RbScF4 in Cmc21 | r2SCAN+rVV10, harmonic, at constant volume | isochoric heat capacity at 298 K from r2SCAN harmonic lattice dynamics: 129.6 J/(mol K)
Mg2N2Sr in P-3m1 | r2SCAN, harmonic, at constant volume | isochoric heat capacity at 298 K from r2SCAN harmonic lattice dynamics: 100.5 J/(mol K)
BaHHgSb in P3m1, element: Ba | r2SCAN, harmonic, at constant volume | isochoric heat capacity at 298 K from r2SCAN harmonic lattice dynamics: 82.8 J/(mol K)
BH4K in F-43m | r2SCAN, harmonic, at constant volume | isochoric heat capacity at 298 K from r2SCAN harmonic lattice dynamics: 73.2 J/(mol K); vs experiment: BH4K (Fm-3m): heat capacity 96.2 J/(mol K) (298 K)
Na3O6SbZn2 in C2/m | r2SCAN, harmonic, at constant volume | isochoric heat capacity at 298 K from r2SCAN harmonic lattice dynamics: 242 J/(mol K)
CsCl-type TlY in Pm-3m | r2SCAN, harmonic, at constant volume | isochoric heat capacity at 298 K from r2SCAN harmonic lattice dynamics: 49.0 J/(mol K)
cubic K2SiF6 in Fm-3m | r2SCAN+rVV10, harmonic, at constant volume | isochoric heat capacity at 298 K from r2SCAN harmonic lattice dynamics: 177.3 J/(mol K)
Sr2HgF6 in P-62m | r2SCAN, harmonic, at constant volume | isochoric heat capacity at 298 K from r2SCAN harmonic lattice dynamics: 204.3 J/(mol K)
BrCl3Pb2 in R3m | r2SCAN+rVV10, harmonic, at constant volume | isochoric heat capacity at 298 K from r2SCAN harmonic lattice dynamics: 145.8 J/(mol K)
ZrPt5GaAl in I4mm | r2SCAN, harmonic, at constant volume | isochoric heat capacity at 298 K from r2SCAN harmonic lattice dynamics: 190.4 J/(mol K)
CsCl-type RhY, at: M | r2SCAN, harmonic, at constant volume | isochoric heat capacity at 298 K from r2SCAN harmonic lattice dynamics: 48.2 J/(mol K)
Ca2K3La3S8 in R-3m, element: Ca | r2SCAN, harmonic, at constant volume | isochoric heat capacity at 298 K from r2SCAN harmonic lattice dynamics: 378 J/(mol K)
BaFO3V in Pnma | r2SCAN, harmonic, at constant volume | isochoric heat capacity at 298 K from r2SCAN harmonic lattice dynamics: 118.2 J/(mol K)
NaTlS2 in I4/mcm, element: Na | r2SCAN, harmonic, at constant volume | isochoric heat capacity at 298 K from r2SCAN harmonic lattice dynamics: 94.8 J/(mol K)
GaSe in C2/m | r2SCAN+rVV10, harmonic, at constant volume | isochoric heat capacity at 298 K from r2SCAN harmonic lattice dynamics: 47.0 J/(mol K); vs experiment: GaSe (P-6m2): heat capacity 47.9 J/(mol K) (calorimetry 60-300 K)
RhSbZr in F-43m | r2SCAN+rVV10, harmonic, at constant volume | isochoric heat capacity at 298 K from r2SCAN harmonic lattice dynamics: 70.5 J/(mol K)